First-principles data

compound & space group & system & expt. & theory & remark & result \\
\hline
InBiO$_{3}$ & Pna2$_{1}$, No. 33 & - & - & DFT (r2SCAN) & - & electron effective mass along the b axis 0.81 m_0; electron effective mass along the c axis 1.3 m_0; m$_{e}$*[100] 2.2 m_0 \\
Ru$_{2}$Ba$_{3}$O$_{9}$ & R-3c, No. 167 & - & - & DFT (r2SCAN) & - & compression modulus 78 GPa \\
Au$_{3}$Mg & I4/mmm, No. 139 & - & - & DFT (r2SCAN) & - & real relative permittivity (n² − k²) at 633 nm -14; ε″(633 nm) 8.7 \\
WVTa$_{4}$ & P4mm, No. 99 & - & - & hybrid DFT (HSE06) & - & theoretical E$_{g}$ 0.00 eV \\
eulytine-type Bi$_{4}$Ge$_{3}$O$_{12}$ & - & Se-for-Bi substitution, 1/8 substitution & - & SevenNet-l3i5 (machine-learned potential) & - & energy of substitution 2.81 eV \\
ThNa$_{2}$BrCl$_{5}$ & Cm, No. 8 & - & - & rVV10 & - & compression modulus 14 GPa \\
Hf$_{3}$S$_{4}$Se$_{2}$ & - & two-dimensional (2D) nanosheet & - & DFT (r2SCAN) & - & electron affinity (EA) 4.95 eV \\
InCo$_{4}$Sc & F-43m, No. 216 & - & - & DFT (r2SCAN) & - & EFG tensor eigenvalue V$_{zz}$ for Sc 0.00 ×10²¹ V/m²; EFG tensor eigenvalue V$_{zz}$ for Co -2.96 ×10²¹ V/m²; (V$_{xx}$ − V$_{yy}$)/V$_{zz}$ at the Co site 0.00; absolute value of eQV_zz/h at the cobalt nucleus 30.0 MHz; highest Co NQR frequency 6.44 MHz; EFG tensor eigenvalue V$_{zz}$ for In 0.00 ×10²¹ V/m² \\
PaHg$_{2}$AgI$_{6}$ & P-3m1, No. 164 & - & - & r2SCAN+rVV10 & - & energy above hull (E$_{hull}$) 54 meV atom⁻¹; cohesive energy per atom 2.65 eV/atom; crystallographic density D$_{x}$ 6.21 g/cc; formation energy with SOC -0.612 eV/atom \\
BaTiO3 & R-3 & - & BaTiO3 (P4mm): refractive index = 2.4 (average index); BaTiO3 (tetragonal perovskite, P4mm): electronic permittivity = 5.3 (single crystal, ellipsometry); BaTiO3 (tetragonal, P4mm): size of the birefringence = 0.055 (single crystal, at 589 nm, 298 K, optically negative, nc < na) & LDA+U & - & mean high-frequency relative permittivity 4.750; long-wavelength index of refraction (isotropic average) 2.179; birefringence Δn (n$_{e}$ − n$_{o}$) -0.129 \\
PuSe$_{2}$ & P4/nmm, No. 129 & - & - & DFT (r2SCAN) & - & absolute local spin moment on Pu including SOC 4.67 μ_B; total spin moment (SOC included) 4.80 μB per formula unit \\
BaVNiP2 & I-4m2 & - & - & DFT (r2SCAN) & - & modulus of rigidity (G) 44.7 GPa; elastic modulus 113 GPa; ν 0.26; crystallographic density D$_{x}$ 5.27 g/cc; K 77.6 GPa; universal elastic anisotropy index 0.30 \\
Pd$_{2}$Mg$_{4}$La & P4$_{2}$/mnm, No. 136 & - & - & DFT (r2SCAN) & - & formation energy from the elements -0.53 eV/atom \\
Al$_{8}$Ni$_{6}$Mg & R-3, No. 148 & - & - & DFT (r2SCAN) & - & elastic tensor component C$_{15}$ 0.0 GPa \\
Ga$_{5}$InB$_{2}$Sb$_{8}$ & R3m, No. 160 & - & - & MACE-MPA-0+D3(BJ) (machine-learned potential) & - & lowest zone-centre optic mode frequency (negative when imaginary) 20.56 cm^-1 \\
HfSc$_{2}$N & C2/m, No. 12 & - & - & DFT (r2SCAN) & - & volume per atom 17.4 Å³/atom \\
KHgPdCl6 & C2 & - & - & r2SCAN+rVV10 & - & effective mass of electrons 15.00 m_0 \\
Al$_{3}$BN$_{2}$As$_{2}$ & P3m1, No. 156 & - & - & HISS & without LO-TO splitting & highest Γ-point phonon frequency 932 cm^-1 \\
PtZnY$_{2}$O$_{6}$ & P2$_{1}$/c, No. 14 & - & - & DFT (r2SCAN) & - & modulus of rigidity (G) 63.7 GPa; elastic modulus 171 GPa; ν 0.35; crystallographic density D$_{x}$ 7.66 g/cc; K 183 GPa; universal elastic anisotropy index 0.36 \\
PdCl$_{3}$ & C2/c, No. 15 & - & - & hybrid DFT (HSE06) & - & theoretical minimum direct band gap 1.49 eV; theoretical band-gap energy (incl. SOC) 1.34 eV \\
Ta3V3C & I41/amd & - & - & DFT (r2SCAN) & - & volume per atom 14.4 Å³/atom \\
Sc$_{6}$As$_{5}$S & C2/m, No. 12 & - & - & DFT (r2SCAN) & - & volume per atom 20.1 Å³/atom \\
RuHf$_{2}$ & I4/mmm, No. 139 & - & - & DFT-PBEsol & - & volume per atom 17.9 Å³/atom \\
Eu$_{2}$H$_{3}$Cl & P-3m1, No. 164 & (0001) in-plane biaxial strain of +1.6% & - & DFT (LDA) & - & largest local magnetic moment (spin contribution) 6.804 μ_B \\